r²SCAN predicts that ordered inverse spinel SnZn₂O₄ (P4₁22) has a pressure coefficient of the highest-frequency mode of 5.0 cm-1/GPa, a Grüneisen parameter of the highest-frequency mode of 1.26, a γ_min for phonon modes with ω ≥ 50 cm-1 of -0.2 and a bulk modulus (K) of 165 GPa. When SnZn2O4 (inverse cubic spinel, Fd-3m) is measured, the bulk modulus is 150 GPa (300 K, high-pressure synchrotron powder XRD).
r2SCAN+rVV10 with HSE06 band edges predicts that a Se-on-Zn antisite in ZnMg₃Se₄ (P4̄3m) has a free-to-bound emission linewidth at 300 K (hole capture in charge state -1) of 0.56 eV.
BEEF-vdW gives the Sc₂C(112̄0) surface (R3̄m) (slab thickness = 13.2 Å) a calculated VBM–CBM gap of 0.00 eV.
r2SCAN+rVV10 shifted to the HSE06 gap predicts that C₁₈H₃₀N₁₂NiO₈S₆ (P1̄) has a refractive index for 589 nm light polarised at an angle of 26° to the a-axis of 1.68, a 589 nm refractive index for polarization 14° off the c-axis of 1.84 and a refractive index at 589 nm in a direction 33° from the b axis of 2.10.
r²SCAN predicts that AcY₂Na₃S₆ (C2/m) has a nearest-neighbour Y–S distance of 2.77 Å, a nearest-neighbour Na–S distance of 2.85 Å and a nearest-neighbour Ac–S distance of 2.95 Å.
r²SCAN gives Rh₃SrSi₇ (R3̄c) a CIELAB lightness of 73, a CIELAB red-green coordinate a* of 1, a colour coordinate b* of -5 and a metric chroma C*ab of 5.
r²SCAN gives UEu₃O₇ (P1̄) a density of states at the Fermi energy including spin-orbit interaction of 0.97 per eV per atom.
r2SCAN with HSE06 band edges predicts that a B-on-N antisite in BN (F4̄3m) has an ε(+/2+) − Ev of 0.54 eV, an Ec − ε(+/2+) of 5.26 eV, an ε(0/+) − Ev of 1.60 eV, an Ec − ε(0/+) of 4.20 eV, an ε(2-/-) − Ev of 4.06 eV and an Ec − ε(2-/-) of 1.74 eV.
r²SCAN gives Ta3WMo2 (P4/mmm) a shear modulus of 76.5 GPa, a Young's modulus of elasticity of 208 GPa, a Poisson's ratio (μ) of 0.36, a calculated density of 15.2 g/cm^3, a bulk modulus −V(∂P/∂V) of 246 GPa and an elastic anisotropy (universal index) of 0.40.
r²SCAN predicts that α-PtTi (-2% (001) biaxial strain) has a lowest zone-center optical phonon frequency (negative if imaginary) of 72.06 cm⁻¹.
HSE06+SOC predicts that electron transport in VLiK₂O₄ (C2/m) (remark: The electrons are so heavy that they may hop rather than move in bands, which the calculation assumes) has a S at carrier concentration 1e+18 cm⁻³ and T = 300 K of -754 uV/K, a S at carrier concentration 1e+19 cm⁻³ and T = 300 K of -555 uV/K, a S at carrier concentration 1e+20 cm⁻³ and T = 300 K of -358 uV/K and a S at carrier concentration 1e+21 cm⁻³ and T = 300 K of -164 uV/K.
HSE predicts that Zn₂Cu₂Ca₃P₄ (P3̄m1) (uniaxial strain ε = -1.5% along [0001]) has a calculated Eg^dir of 1.046 eV.
r²SCAN predicts that Au₂AgCuBa₄O₈ (I4/mmm) (at 5 GPa) has a relative volume variation of -5.718 %.
r2SCAN+U shifted to the HSE06 gap predicts that CaMn₃O₁₃P₃ (P2₁/m) has a calculated E_onset − Eg of 0.25 eV, a direct absorption coefficient at 589 nm of 0.00 per μm and an ideal solar cell efficiency for a 0.5 μm thick absorber with direct absorption only of 11.0 %.
r2SCAN+U predicts that Ce₃CI₅ (P1̄) has an effective mass of holes at 10° to the b-axis of 0.98 mₑ, an effective mass of holes at an angle of 13° to [101̄] of 4.5 mₑ and an effective mass of holes at an angle of 25° to [111] of 6.7 mₑ.
r²SCAN predicts that Ba2CuO4 (I4/mmm) has an average Bader volume per Ba atom of 22.6 Å^3, an average Bader volume per Cu atom of 7.4 Å^3 and an average Bader volume per O atom of 12.8 Å^3.
r2SCAN+U gives V₂Mn₃O₈ (I4̄) a net magnetization of 0.13 μB per atom.
r2SCAN+rVV10 predicts that GaSeF (Pnnm) has a bulk modulus of 35 GPa.
r²SCAN gives Ba₄GeSiS₈ (Pmc2₁) a calculated smallest valence-to-conduction band separation at the same k-point of 2.96 eV.
PET-OMAD-S (machine-learned potential) predicts that In₂AgCuS₂Se₂ (P1) has a shear modulus (VRH average) of 17.18 GPa, a Young's modulus E in the Hill approximation of 47.03 GPa, a highest Gamma-point phonon wavenumber of the calculated cell of 299.7 cm⁻¹, an enthalpy of mixing ΔH_mix from the Cc end members AgInSSe and CuInSSe of 3.870 meV/atom, an isotropic Poisson ratio (VRH) of 0.368 and an aggregate compressional wave velocity VP of 3.901 km/s.
WC predicts that MgPd₂Pt (P4/mmm) has a D(E) averaged from about 0.2 eV below to about 0.2 eV above EF of 0.918 states/eV per atom and a ⟨vF⟩ of 3.500 10⁵ m/s.
r2SCAN+rVV10 predicts that black orthorhombic PbCsI₃ has a calculated VBM–CBM gap of 2.06 eV.
r2SCAN+SOC gives p-type carriers in ZrSrSe₃ (Pnma) (remark: The undoped crystal's own electrons and holes change the coefficient by 10 μV/K or more up to 10¹⁸ per cm³ at 600 K and up to 10¹⁹ at 900 K, and the second set's often at heavier doping and lower temperature too. Those values hang on the gap, and on giving electrons and holes the same relaxation time. r2SCAN usually makes a gap too narrow. HSE06 gives these bands a gap of 0.69 eV) a max. power factor/τ (T = 300 K) of 3.0 ×10¹⁰ W/(m K² s), a max. power factor/τ (T = 600 K) of 8.8 ×10¹⁰ W/(m K² s) and a max. power factor/τ (T = 900 K) of 16 ×10¹⁰ W/(m K² s).
r²SCAN gives a neutral Li vacancy (site 5 of 5) in Li3VF6 (C2/c) (60-atom cell) a mean outward relaxation of the nearest neighbours around the defect of 0.155 Å and a largest atomic shift in the host crystal of 0.232 Å.
r²SCAN predicts that Ga₆Y₂Ca (P6/mmm) has an optical reflectivity R at 450 nm of 38 %, an optical reflectivity R at 550 nm of 45 %, an optical reflectivity R at 633 nm of 55 % and an optical reflectivity R at 650 nm of 56 %.
r²SCAN predicts that Ga₃MgEu (I4̄m2) has a free-carrier plasma frequency of 3.90 eV, a Fermi velocity vF (rms) of 6.25 ×10⁵ m/s, a product of resistivity and mean free path of 22.0 ×10⁻¹⁶ Ω m², a min. plasma freq. of 2.92 eV, a max. plasma freq. of 4.30 eV and a ρλ along the most favorable axis of 18.6 ×10⁻¹⁶ Ω m².
SevenNet-l3i5 (machine-learned potential) predicts that In₄NP₂Sb (P4̄m2) has a shear modulus (VRH average) of 23.60 GPa, a Young's modulus E in the Hill approximation of 62.77 GPa, a C11 of 97.35 GPa, a C12 of 41.02 GPa, a C13 of 50.09 GPa and a C33 of 77.31 GPa.
r²SCAN gives Cr₄PbS₈ (C2/m) a V/N of 21.6 Å³/atom.
LDA gives Sr₂GeS₃ (C2/c) a V/N of 24.0 Å³/atom.
r2SCAN+rVV10 predicts that ZnC (P6₃/mmc) has an ε′(633 nm) of -1.7 and an optical dielectric constant (imaginary part, 633 nm) of 6.4.
r2SCAN+U predicts that orthoferrosilite (FeSiO₃) has a net magnetization of 0.00 μB per atom.
HSE predicts that CuSrLiF₆ (P312) (uniaxial strain ε = +1.5% along [11̄00]) has a mean transverse normal strain of -0.495 %.